First-principles data

DFT (r2SCAN) gives YPtAl3 (P21/m) an energy above hull of 77 meV/atom, a cohesive energy of 4.98 eV/atom, a states at Fermi level of 0.36 per eV per atom, an unenhanced Sommerfeld coefficient of 4.20 mJ/(mol K²), a density of 6.46 g/cm³ and a formation energy with spin-orbit coupling of -0.864 eV/atom. DFT (r2SCAN) gives La6SnBi (P4/mmm) an energy above hull of 40 meV/atom, a cohesive energy of 4.22 eV/atom, a states at Fermi level of 1.31 per eV per atom, an unenhanced Sommerfeld coefficient of 24.80 mJ/(mol K²), a density of 7.46 g/cm³ and a formation energy with spin-orbit coupling of -0.570 eV/atom. DFT (r2SCAN) gives BaNb2F11 (Ibam) an energy above hull of 51 meV/atom, a cohesive energy of 5.28 eV/atom, a states at Fermi level of 0.09 per eV per atom, an unenhanced Sommerfeld coefficient of 2.9 mJ/(mol K²) and a density of 3.74 g/cm³. DFT (r2SCAN) predicts that TaCr2B4 (Immm) has an energy above hull of 12 meV/atom, a cohesive energy of 6.22 eV/atom, a states at Fermi level of 0.42 per eV per atom, an unenhanced Sommerfeld coefficient of 6.93 mJ/(mol K²), a density of 8.70 g/cm³ and a formation energy with spin-orbit coupling of -0.547 eV/atom. DFT (r2SCAN) predicts that WCoNi2 (I-4m2) has an energy above hull of 61 meV/atom, a cohesive energy of 5.48 eV/atom, a states at Fermi level of 0.61 per eV per atom, an unenhanced Sommerfeld coefficient of 5.72 mJ/(mol K²), a density of 12.91 g/cm³ and a formation energy with spin-orbit coupling of 0.021 eV/atom. DFT (r2SCAN) gives La3Pt4Ge2Si2 (Immm) an energy above hull of 9 meV/atom, a cohesive energy of 5.88 eV/atom, a states at Fermi level of 0.57 per eV per atom, an unenhanced Sommerfeld coefficient of 14.9 mJ/(mol K²), a density of 10.13 g/cm³ and a formation energy with spin-orbit coupling of -1.177 eV/atom. DFT (r2SCAN) gives KNaRhO3 (C2/m) an energy above hull of 20 meV/atom, a cohesive energy of 3.98 eV/atom, a states at Fermi level of 0.06 per eV per atom, an unenhanced Sommerfeld coefficient of 0.78 mJ/(mol K²) and a density of 4.72 g/cm³. DFT (r2SCAN) predicts that W2Ni3Si (Amm2) has an energy above hull of 93 meV/atom, a cohesive energy of 5.98 eV/atom, a states at Fermi level of 0.66 per eV per atom, an unenhanced Sommerfeld coefficient of 9.36 mJ/(mol K²), a density of 13.16 g/cm³ and a formation energy with spin-orbit coupling of -0.205 eV/atom. DFT (r2SCAN) gives Ti2RhIr (P4/mmm) an energy above hull of 26 meV/atom, a cohesive energy of 6.35 eV/atom, a states at Fermi level of 0.97 per eV per atom, an unenhanced Sommerfeld coefficient of 9.12 mJ/(mol K²), a density of 10.97 g/cm³ and a formation energy with spin-orbit coupling of -0.866 eV/atom. r²SCAN+U predicts that lanthanum manganese oxide (LaMnO3) (Pm-3m) has an energy above hull of 50 meV/atom, a states at Fermi level of 0.10 per eV per atom, an unenhanced Sommerfeld coefficient of 1.15 mJ/(mol K²) and a density of 6.73 g/cm³. When LaMnO3 (Pnma) is measured, the density is 6.84 g/cm³. DFT (r2SCAN) gives Sr5In2 (Ibam) an energy above hull of 15 meV/atom, a cohesive energy of 2.34 eV/atom, a states at Fermi level of 0.20 per eV per atom, an unenhanced Sommerfeld coefficient of 3.36 mJ/(mol K²) and a density of 3.92 g/cm³. DFT (r2SCAN) predicts that La2Pt3Ge (Pmm2) has an energy above hull of 29 meV/atom, a cohesive energy of 5.95 eV/atom, a states at Fermi level of 0.49 per eV per atom, an unenhanced Sommerfeld coefficient of 6.96 mJ/(mol K²), a density of 11.43 g/cm³ and a formation energy with spin-orbit coupling of -1.127 eV/atom. DFT (r2SCAN) predicts that Ba6RhPt2Ag (R3) has an energy above hull of 64 meV/atom, a cohesive energy of 3.66 eV/atom, a states at Fermi level of 0.60 per eV per atom, an unenhanced Sommerfeld coefficient of 14.1 mJ/(mol K²), a density of 5.92 g/cm³ and a formation energy with spin-orbit coupling of -0.436 eV/atom. r²SCAN+rVV10 predicts that Tl2AgCuCl6 (I4/mmm) has an energy above hull of 10 meV/atom, a cohesive energy of 2.93 eV/atom, a states at Fermi level of 0.20 per eV per atom, an unenhanced Sommerfeld coefficient of 4.8 mJ/(mol K²), a density of 5.57 g/cm³ and a formation energy with spin-orbit coupling of -0.905 eV/atom. DFT (r2SCAN) predicts that Mn3FeSe6 (R3) has an energy above hull of 68 meV/atom, a cohesive energy of 3.58 eV/atom, a states at Fermi level of 0.34 per eV per atom, an unenhanced Sommerfeld coefficient of 8.0 mJ/(mol K²) and a density of 5.60 g/cm³. DFT (r2SCAN) gives CuAu7Al2 (I4/mmm) an energy above hull of 36 meV/atom, a cohesive energy of 3.69 eV/atom, a states at Fermi level of 0.31 per eV per atom, an unenhanced Sommerfeld coefficient of 7.3 mJ/(mol K²), a density of 14.19 g/cm³ and a formation energy with spin-orbit coupling of -0.192 eV/atom. DFT (r2SCAN) predicts that Ba7Ca2 (P-31m) has an energy above hull of 5 meV/atom, a cohesive energy of 2.04 eV/atom, a states at Fermi level of 0.78 per eV per atom, an unenhanced Sommerfeld coefficient of 16.65 mJ/(mol K²) and a density of 3.07 g/cm³. r²SCAN+rVV10 predicts that TiNbSe4 (C2/m) has an energy above hull of 28 meV/atom, a cohesive energy of 4.88 eV/atom, a states at Fermi level of 0.42 per eV per atom, an unenhanced Sommerfeld coefficient of 6.00 mJ/(mol K²) and a density of 5.73 g/cm³. DFT (r2SCAN) gives AgCr2S4 (P2/m) an energy above hull of 60 meV/atom, a cohesive energy of 3.83 eV/atom, a states at Fermi level of 0.52 per eV per atom, an unenhanced Sommerfeld coefficient of 8.54 mJ/(mol K²) and a density of 4.35 g/cm³. r²SCAN+rVV10 gives GaSiTe4 (I-4) an energy above hull of 85 meV/atom, a cohesive energy of 3.10 eV/atom, a states at Fermi level of 0.96 per eV per atom, an unenhanced Sommerfeld coefficient of 13.56 mJ/(mol K²), a density of 5.37 g/cm³ and a formation energy with spin-orbit coupling of -0.129 eV/atom. DFT (r2SCAN) gives Ag3PuF8 (C2/m) an energy above hull of 21 meV/atom, a cohesive energy of 3.92 eV/atom, a states at Fermi level of 0.64 per eV per atom, an unenhanced Sommerfeld coefficient of 18.0 mJ/(mol K²), a density of 6.89 g/cm³ and a formation energy with spin-orbit coupling of -2.357 eV/atom. DFT (r2SCAN) predicts that LaNiAl (P21/c) has an energy above hull of 0.0 meV/atom, a cohesive energy of 4.59 eV/atom, a states at Fermi level of 0.38 per eV per atom, an unenhanced Sommerfeld coefficient of 2.70 mJ/(mol K²) and a density of 5.85 g/cm³. In experiments on LaNiAl (phase not stated), the Sommerfeld coefficient is 1.899 mJ/(mol K²) (heat capacity). DFT (r2SCAN) predicts that Pr2Ni7P4 (Pmn21) has an energy above hull of 1 meV/atom, a states at Fermi level of 0.53 per eV per atom, an unenhanced Sommerfeld coefficient of 16.1 mJ/(mol K²) and a density of 7.38 g/cm³. DFT (r2SCAN) predicts that NiPdPt2 (P4/mmm) has an energy above hull of 63 meV/atom, a cohesive energy of 5.09 eV/atom, a states at Fermi level of 1.38 per eV per atom, an unenhanced Sommerfeld coefficient of 13.04 mJ/(mol K²), a density of 16.27 g/cm³ and a formation energy with spin-orbit coupling of -0.054 eV/atom. DFT (r2SCAN) predicts that ScZr2GaC (P4/mmm) has an energy above hull of 97 meV/atom, a cohesive energy of 5.86 eV/atom, a states at Fermi level of 0.43 per eV per atom, an unenhanced Sommerfeld coefficient of 5.05 mJ/(mol K²) and a density of 5.71 g/cm³. DFT (r2SCAN) predicts that Zr5InSb3 (P63/mcm) has an energy above hull of 6 meV/atom, a cohesive energy of 5.02 eV/atom, a states at Fermi level of 0.39 per eV per atom, an unenhanced Sommerfeld coefficient of 8.37 mJ/(mol K²), a density of 7.87 g/cm³ and a formation energy with spin-orbit coupling of -0.750 eV/atom. r²SCAN+rVV10 gives ErSb (Pm-3m) (remark: 4f levels left out) an energy above hull of 439 meV/atom, a states at Fermi level of 0.46 per eV per atom, an unenhanced Sommerfeld coefficient of 2.16 mJ/(mol K²), a density of 9.18 g/cm³ and a formation energy with spin-orbit coupling of -0.912 eV/atom. Experiment gives ErSb (Fm-3m) a formation enthalpy of -226.7 kJ/mol (EMF). DFT (r2SCAN) predicts that TiNbB4 (P6/mmm) has an energy above hull of 0.0 meV/atom, a cohesive energy of 6.93 eV/atom, a states at Fermi level of 0.23 per eV per atom, an unenhanced Sommerfeld coefficient of 3.30 mJ/(mol K²) and a density of 5.75 g/cm³. DFT (r2SCAN) predicts that FePtP (P4/nmm) has an energy above hull of 237 meV/atom, a cohesive energy of 4.86 eV/atom, a states at Fermi level of 0.41 per eV per atom, an unenhanced Sommerfeld coefficient of 2.91 mJ/(mol K²), a density of 11.91 g/cm³ and a formation energy with spin-orbit coupling of -0.264 eV/atom. DFT (r2SCAN) predicts that TiNb4 (Fmmm) has an energy above hull of 16 meV/atom, a cohesive energy of 6.07 eV/atom, a states at Fermi level of 1.35 per eV per atom, an unenhanced Sommerfeld coefficient of 15.85 mJ/(mol K²) and a density of 7.79 g/cm³. DFT (r2SCAN) predicts that YCuZnSi2 (I-4m2) has an energy above hull of 41 meV/atom, a cohesive energy of 4.27 eV/atom, a states at Fermi level of 0.26 per eV per atom, an unenhanced Sommerfeld coefficient of 3.10 mJ/(mol K²) and a density of 5.59 g/cm³. r²SCAN+U+rVV10 predicts that TlSrMn2Br8 (P-3) has an energy above hull of 166 meV/atom, a states at Fermi level of 0.81 per eV per atom, an unenhanced Sommerfeld coefficient of 22.9 mJ/(mol K²), a density of 4.29 g/cm³ and a formation energy with spin-orbit coupling of -1.235 eV/atom.